Calculated properties

crystal & space group & system & method & remark & result & measured \\
\hline
ordered Mo$_{0.5}$W$_{0.5}$O$_{3}$ & P4mm, tetragonal & -0.8% uniaxial strain along [110] & PBEsol & - & total energy per atom referenced to zero strain 1.188 meV/atom; uniaxial stress (tension positive) -3.664 GPa & - \\
CsRb5Au2Br4 & C2/m & - & MACE-MPA-0 (machine-learned potential) & - & transverse acoustic velocity v$_{T}$ in polycrystalline form 1.246 km/s; θ$_{D}$^el 117.5 K & - \\
amorphous Si–Se (11 at.% Si and 89 at.% Se) & - & - & r2SCAN+rVV10 & a learned potential made the glass; this method failed its lab check; its conductivities tend to be low & κ$_{AF}$ at 300 K 0.127 W/(m K); coefficient of thermal diffusivity at 300 K 0.101 mm²/s & - \\
TiO2 & I41/amd & Cu migration by the interstitial mechanism, anatase, charge +1 & HSE06 & - & migration barrier in all three dimensions 0.56 eV & - \\
W3Al & P4/mmm & - & HSE06 & doubtful & avg. Fermi velocity v$_{F}$ 5.529 10⁵ m/s & - \\
Mn2 Nb1 Si1 & Fm$\bar{3}$m, cubic & - & r2SCAN + spin-orbit coupling & - & orbital magnetic moment of manganese with spins along the a axis 0.008 μ_B; orbital magnetic moment of niobium with spins along the a axis -0.019 μ_B; orbital magnetic moment of silicon with spins along the a axis 0.002 μ_B & - \\
Bi2 O7 Te2 & C2/m, monoclinic & - & HSE06 & - & calculated direct band gap 4.15 eV; calculated energy gap including spin-orbit interaction 3.43 eV; density 6.73 g/cc; E$_{hull}$ (compound itself excluded from the hull) 34 meV/atom & - \\
S4 Sn3 & R$\bar{3}$m, rhombohedral & - & HSE06 + spin-orbit coupling & - & thermopower of the undoped material at 300 K assuming DOS-proportional scattering -11 uV/K; thermopower of the undoped material at 600 K assuming DOS-proportional scattering 0 uV/K; thermopower of the undoped material at 900 K assuming DOS-proportional scattering 10 uV/K & - \\
β1-Cu$_{3}$Al & Fm$\bar{3}$m, cubic & +2% uniaxial strain along [001], other dimensions held & EAM (force field) & - & minimum optical phonon frequency ω$_{min}$ at the Γ point (imaginary modes negative) 150.6 cm⁻¹ & - \\
Co2 Si3 W1 & P$\bar{4}$m2, tetragonal & - & SOGGA & - & incompressibility 223 GPa & - \\
KCdSb & P4/nmm & interstitial Cd & r2SCAN+rVV10 with HSE06 band edges & further charges may be stable & zero-phonon line energy E$_{ZPL}$ for capture of a hole by the defect with charge 0 0.22 eV; E$_{rel}$ (h⁺ capture at q = 0) 0.12 eV & - \\
antiperovskite La$_{3}$AlN & - & pH: 7 & a Pourbaix diagram (r2SCAN, with tabulated energies of ions and oxides) & - & ΔG$_{pbx}$ (pH 7, 1.23 V) 6.97 eV/atom; fraction of atoms, not counting oxygen and hydrogen, that pass into solution or the gas phase at pH 7 and a potential of 1.23 V 80 %; volume ratio of oxygen-containing solid products to the parent phase at pH 7 and 1.23 V 0.4 & - \\
Ba4 O12 Ru3 Sn1 & R$\bar{3}$m, rhombohedral & (01$\bar{1}$2) slab, on: anion & r2SCAN & - & adsorption energy of atomic hydrogen on a surface anion -0.80 eV & - \\
Al6 Ca4 O12 Te1 & I$\bar{4}$3m, cubic & at 300 K & r2SCAN & - & median v$_{g}$ of heat-carrying phonons 2.4 km/s & - \\
Cl6 Pu1 Rb1 V1 & P$\bar{3}$1c, trigonal & - & r2SCAN+U & - & E_above_hull 30 meV/atom; density 3.37 g/cc & - \\
CrIr4Ga3 & P4/mmm & - & r2SCAN & - & principal component of the electric field gradient at the chromium site -1.79 ×10²¹ V/m²; η$_{Q}$(Cr) 0.00; absolute value of the nuclear quadrupole coupling constant of chromium 6.48 MHz; highest-frequency Cr NQR line 3.24 MHz & - \\
ordered Mg$_{0.75}$Hg$_{0.25}$S & P$\bar{4}$3m, cubic & at 2 GPa & r2SCAN & - & minimum optical phonon frequency ω$_{min}$ at the Γ point (imaginary modes negative) 52.72 cm⁻¹; lattice thermal conductivity at 300 K, averaged over x, y and z 5.049 W/(m K); isotopically pure lattice thermal conductivity κ$_{pure}$ at 300 K, averaged over x, y and z 5.150 W/(m K) & - \\
zinc telluride & F$\bar{4}$3m, cubic & - & r2SCAN & - & average static dielectric constant 10.4; average polar phonon energy 26 meV; average phonon energy ⟨ħω⟩ 16 meV & static permittivity = 10.4 (cubic, 300 K) \\
amorphous Ta64Y31Ti5 oxide & - & - & r2SCAN+rVV10 & a learned potential made the glass & mean Z*_O -2.38 e; mean Z*_Ta 5.71 e; mean Z*_Ti 4.63 e; mean Z*_Y 4.08 e & - \\
O12 Te3 Tl2 V1 & R$\bar{3}$m, rhombohedral & - & HSE06 & - & calculated VBM–CBM gap 2.5 eV & - \\
Co1 Ge1 Ti1 & P$\bar{6}$2m, hexagonal & +3.6% biaxial strain in the (0001) plane, other dimensions held & WC & - & magnetic moment 0.2 Bohr magnetons per atom & - \\
K2 O6 P2 Sr1 & C2/m, monoclinic & at 300 K & r2SCAN & - & volumetric heat capacity at constant volume 1.94 MJ/(m³ K) & - \\
Bi4 Br2 Ru1 & C2/m, monoclinic & - & HSE06 & - & calculated direct band gap 1.01 eV; calculated energy gap including spin-orbit interaction 0.85 eV; calculated direct gap E$_{g}$,dir with spin-orbit coupling included 0.94 eV & - \\
O5 Si2 Sr1 & C2/c, monoclinic & - & G₀W₀@r2SCAN (with r2SCAN's spin-orbit coupling added) & - & calculated E$_{g}$^dir (G0W0+SOC) 7.87 eV; smallest vertical gap minus band gap by single-shot GW including spin-orbit effects 0.00 eV & - \\